Calculated properties

Compound & Symmetry & System & Functional & Remark & Result & measured \\
\hline
GaSc$_6$Si$_2$ & Immm, #71 & - & DFT-r2SCAN & - & log moment slope with log volume 0.29; hydrostatic bulk modulus 81.2 GPa & - \\
CrNpF6 & R-3 & - & r2SCAN+U & - & mean electron effective mass 2.50 electron masses & - \\
Ge11Si5 & P3m1 & neutral Ge vacancy (site 11 of 11), 48-atom cell, Si-rich & DFT-PBEsol & - & formation energy 2.14 eV & - \\
Ti2FeRh2CuAl2 & P-4m2 & - & DFT-r2SCAN & - & volume 13.6 Å³ per atom & - \\
ZnGaInO$_4$ & P2/m, #10 & Mg$_\text{Zn}$-v$_\text{In}$, an ordered alloy & DFT-HSE06 & Mg_Zn–v_In(-2) can rearrange into a lower defect; Mg_Zn–v_In can rearrange into a lower defect & binding energy (positive if they attract) (Mg_Zn(0) + v_In(-2) → Mg_Zn–v_In(-2)) 0.03 eV & - \\
ZnRh$_4$Sc$_5$ & P4/mmm, #123 & - & DFT-r2SCAN & - & mean Bader basin volume (Sc) 10.5 Å³; mean Bader basin volume (Rh) 23.6 Å³; mean Bader basin volume (Zn) 22.4 Å³ & - \\
Ba6Mn5O16 & Cmce & - & r2SCAN+U & - & elastic constant (C11) 183 GPa; elastic constant (C12) 67.6 GPa; elastic constant (C13) 52.8 GPa; elastic constant (C22) 175 GPa; elastic constant (C23) 87.1 GPa; elastic constant (C33) 140 GPa & - \\
Al$_2$ZnS$_4$ & Fd$\bar{3}$m, #227 & - & the RPA on the bulk modulus (on r2SCAN's orbitals) & - & bulk modulus by the RPA 97 GPa & - \\
ZnSrBaN$_2$ & I4mm, #107 & - & DFT-r2SCAN & - & rms displacement along one axis at 298 K (Ba) 0.094 Å; rms displacement along one axis at 298 K (Sr) 0.104 Å; rms displacement along one axis at 298 K (Zn) 0.098 Å; rms displacement along one axis at 298 K (N) 0.117 Å & - \\
ζ-Cu$_{10}$Sb$_3$ & - & v$_\text{Sb}$[0] defect, Sb-rich & DFT-r2SCAN & ends as Cu on Sb's site beside a vacancy of Cu & unrelaxed formation energy 1.41 eV; change of net moment 0.0 μB & - \\
RhTe & P2$_1$/c, #14 & - & DFT-r2SCAN & - & elastic constant (C44) 70.2 GPa; elastic constant (C55) 58.2 GPa; elastic constant (C66) 55.6 GPa; elastic constant (C15) 29.1 GPa; elastic constant (C25) 4.8 GPa; elastic constant (C35) 15.6 GPa & - \\
SnZrO$_3$ & R$\bar{3}$, #148 & electron carriers & r2SCAN + SOC & - & Seebeck coefficient at 300 K (doping 1e+18 per cm³) -717 μV/K; Seebeck coefficient at 300 K (doping 1e+19 per cm³) -519 μV/K; Seebeck coefficient at 300 K (doping 1e+20 per cm³) -321 μV/K; Seebeck coefficient at 300 K (doping 1e+21 per cm³) -126 μV/K & - \\
alpha-Sn & Fd-3m & +3% biaxial strain in the (001) plane & WC & - & computed band gap 0.00 eV & unstrained Sn (Fd-3m): band gap = 0 eV (at an unstated temperature) \\
Ta$_3$GeSi$_5$ & C2, #5 & (201) slab & DFT-r2SCAN & - & adsorption energy of whole N2 in r2SCAN -0.95 eV & - \\
Sn2B2O5 & P1 & - & DFT-r2SCAN & signs depend on the cell's orientation & Pockels coefficient (r41) 0.47 pm/V; Pockels coefficient (r42) -0.46 pm/V; Pockels coefficient (r63) 0.37 pm/V; Pockels coefficient (r33) 0.33 pm/V; Pockels coefficient (r43) 0.31 pm/V; Pockels coefficient (r62) -0.19 pm/V & - \\
Hg$_2$CsBr$_4$ & P$\bar{1}$, #2 & - & DFT-HSE06 & - & computed least direct gap 3.17 eV & - \\